RuP3O9 in P-1 was studied in DFT-r2SCAN, where its shear modulus equals 31.2 GPa, its Young's modulus (Y) equals 66.7 GPa, its Poisson ratio equals 0.07, its crystal density equals 3.07 g/cm³, its bulk modulus B equals 22.9 GPa and its universal elastic anisotropy index equals 1.9. Within DFT-r2SCAN, CrV4S8 in P63/mmc is found to have a shear modulus of 61.9 GPa, a Young's modulus (Y) of 141 GPa, a Poisson ratio of 0.14, a crystal density of 3.99 g/cm³, a bulk modulus B of 64.9 GPa and a universal elastic anisotropy index of 0.14. MgTi2Ir2CuAl2 in P-4m2 was studied in DFT-r2SCAN, where its shear modulus equals 72.5 GPa, its Young's modulus (Y) equals 191 GPa, its Poisson ratio equals 0.32, its crystal density equals 8.92 g/cm³, its bulk modulus B equals 175 GPa and its universal elastic anisotropy index equals 1.9. Within r²SCAN+rVV10, BaAgP in P-6m2 is found to have a shear modulus of 35.1 GPa, a Young's modulus (Y) of 87.9 GPa, a Poisson ratio of 0.25, a crystal density of 5.93 g/cm³, a bulk modulus B of 57.8 GPa and a universal elastic anisotropy index of 0.24. La2AuZnGe2 in Pmm2 was studied in DFT-r2SCAN, where its shear modulus equals 49.6 GPa, its Young's modulus (Y) equals 124 GPa, its Poisson ratio equals 0.25, its crystal density equals 7.99 g/cm³, its bulk modulus B equals 80.1 GPa and its universal elastic anisotropy index equals 0.12. Within DFT-r2SCAN, LaCuO3 in R-3c is found to have a shear modulus of 69 GPa and a Young's modulus (Y) of 183 GPa. Ba2MgRh4Sb3 in P-4m2 was studied in DFT-r2SCAN, where its shear modulus equals 28.6 GPa, its Young's modulus (Y) equals 77.6 GPa, its Poisson ratio equals 0.36, its crystal density equals 7.85 g/cm³, its bulk modulus B equals 89.6 GPa and its universal elastic anisotropy index equals 0.61. Within DFT-r2SCAN, WRu7 in P-6m2 is found to have a shear modulus of 198 GPa and a Young's modulus (Y) of 496 GPa. Within r²SCAN+U, MnAuO3 in P21/m is found to have a shear modulus of 41.8 GPa, a Young's modulus (Y) of 108 GPa, a Poisson ratio of 0.29, a crystal density of 7.65 g/cm³, a bulk modulus B of 75.9 GPa and a universal elastic anisotropy index of 5.4. Experimentally, MgTa2O6 (P42/mnm) has a bulk modulus of 205.8 GPa (powder, high-pressure synchrotron X-ray diffraction). MgTa2O6 in P42/mnm was studied in DFT-r2SCAN, where its shear modulus equals 102 GPa, its Young's modulus (Y) equals 259 GPa, its Poisson ratio equals 0.28, its crystal density equals 7.81 g/cm³, its bulk modulus B equals 193 GPa and its universal elastic anisotropy index equals 1.2. Within DFT-r2SCAN, Sr3IrN3 in P6_3/m is found to have a shear modulus of 39.9 GPa, a Young's modulus (Y) of 101 GPa, a Poisson ratio of 0.27, a crystal density of 6.08 g/cm³, a bulk modulus B of 73.2 GPa and a universal elastic anisotropy index of 0.11. Mg3SeS2 in Cc was studied in DFT-r2SCAN, where its shear modulus equals 20 GPa and its Young's modulus (Y) equals 54 GPa. Sr3CuPtO6 in C2/c was studied in DFT-r2SCAN, where its shear modulus equals 54.9 GPa, its Young's modulus (Y) equals 141 GPa, its Poisson ratio equals 0.28, its crystal density equals 6.74 g/cm³, its bulk modulus B equals 107 GPa and its universal elastic anisotropy index equals 0.30. Within DFT-r2SCAN, Ti3NbC2As2 in P3m1 is found to have a shear modulus of 98.9 GPa, a Young's modulus (Y) of 253 GPa, a Poisson ratio of 0.28, a crystal density of 6.30 g/cm³, a bulk modulus B of 188 GPa and a universal elastic anisotropy index of 1.1. Sn4AsTe3 in P4/mmm was studied in r²SCAN+rVV10, where its shear modulus equals 22.7 GPa, its Young's modulus (Y) equals 59.3 GPa, its Poisson ratio equals 0.31, its crystal density equals 6.57 g/cm³, its bulk modulus B equals 50.6 GPa and its universal elastic anisotropy index equals 2.7. C12H28Cd3N30O2 in C2 was studied in r²SCAN+rVV10, where its shear modulus equals 11.8 GPa, its Young's modulus (Y) equals 31.6 GPa, its Poisson ratio equals 0.34, its crystal density equals 2.38 g/cm³, its bulk modulus B equals 30.5 GPa and its universal elastic anisotropy index equals 0.82.